First-principles data

Task: estimate the r2SCAN+rVV10 result for the Cu2CdSiSeS3 (11-2) surface [Cm].
Answer: surface energy γ 0.7 J/m^2

Q: What does r2SCAN+rVV10+SOC give for Li2TiI6 (lithium titanium iodide) [R-3]?
A: The calculated lowest direct band-gap energy E_dir is 0.699 eV.

Task: estimate the DFT-r2SCAN result for Sr2ScIr4Ge3 (strontium scandium iridium germanide) [P-4m2] (remark: metallic, and in good metals electrons carry most of the heat).
Answer: B/G ratio 2.33, longitudinal sound velocity vL 4.39 km/s, S-wave velocity VS 2.29 km/s, Debye sound velocity vD 2.57 km/s, Debye temperature (ΘD) 285 K and lower limit of lattice thermal conductivity 0.69 W m⁻¹ K⁻¹

Q: What does r2SCAN+rVV10 give for Ba2MgPd3Sb4 [P-4m2]?
A: The electron occupation of the 5p subshell per barium atom is 6.0, the barycentre of the filled part of the Ba 5p band referenced to the Fermi energy is -13.55 eV, the electron occupation of the 4d subshell per palladium atom is 9.4, the barycentre of the filled part of the Pd 4d band referenced to the Fermi energy is -3.08 eV, the electron occupation of the 5s subshell per antimony atom is 1.7 and the barycentre of the filled part of the Sb 5s band referenced to the Fermi energy is -9.44 eV.

Task: estimate the MACE-MPA-0 (machine-learned potential) result for C54-titanium disilicide (uniaxial [100] strain of -2.4%).
Answer: cell volume per atom 14 Å^3/atom
Experiment gives unstrained TiSi2 (Fddd) a volume of 14.14 Å³/atom (diffraction).

Task: estimate the r2SCAN+rVV10 with HSE06 band edges result for Ag2SiS3(001) [P2_1/c] grown on PbTe(100) [Fm-3m].
Answer: Ev(Ag2SiS3) - Ev(PbTe) -0.734 eV and Ec(Ag2SiS3) - Ec(PbTe) 1.39 eV

Q: What does DFT-r2SCAN give for sinoite (disilicon dinitride oxide) (uniaxial [001] strain of -0.5%)?
A: The lattice parameter a is 8.894 Å, the unit cell dimension b is 5.504 Å, the lattice parameter c is 4.832 Å, the density is 2.813 g/cm³, the nearest-neighbor distance averaged over all atoms is 1.662 Å and the shortest O–X distance (X in the first shell) is 1.625 Å.
In the lab, Si2N2O (Cmc21) shows a = 8.843, b = 5.473, c = 4.835 Å (diffraction, on the paper's own axes). In the lab, unstrained Si2N2O (orthorhombic, Cmc21) shows a density of 2.81 g/cm³ (theoretical (full) density).

Task: estimate the DFT-HSE06 result for Pd3WSe5 (palladium tungsten selenide) [R3].
Answer: calculated energy band gap 0.0 eV

Q: What does r2SCAN shifted to the HSE06 gap give for Hf2ON2 [P1]?
A: The photon energy hν at the 1 per micron onset of direct absorption is 3.69 eV, the calculated offset of the absorption onset above the band gap is 0.56 eV, the photon energy hν at the 10 per micron onset of direct absorption is 4.23 eV, the direct-transition absorption coefficient α(589 nm) is 0.00 per μm and the η_max of an ideal 0.5 μm thick solar cell (direct transitions only) is 0.9 %.

Task: estimate the r2SCAN+U+rVV10 result for RbMnRuCl6 (rubidium manganese ruthenium chloride) [P312].
Answer: effective density of states for holes at T = 300 K 4.5e+20 per cm³, valence-band separation Ev1 − Ev2 within the VBM spin channel 0.01 eV and depth of the opposite-spin valence-band top below the VBM 0.36 eV

Task: estimate the DFT-r2SCAN result for Ba4GaSbO8 [Cmmm].
Answer: density 6.52 g/cm³, signed distance to the hull of all other phases (positive above) -26 meV atom⁻¹ and cohesive energy (E_coh) 5.16 eV/atom

Q: What does r2SCAN+rVV10 with dielectric-dependent hybrid r2SCAN band edges give for AlAs(110) [F-43m] grown on AlInP2(100) [P-4m2] [zincblende (110)], coincidence cell 3 (remark: this method missed its lab check)?
A: The Ev(AlAs) - Ev(AlInP2) is 0.04 eV and the Ec(AlAs) - Ec(AlInP2) is -0.09 eV.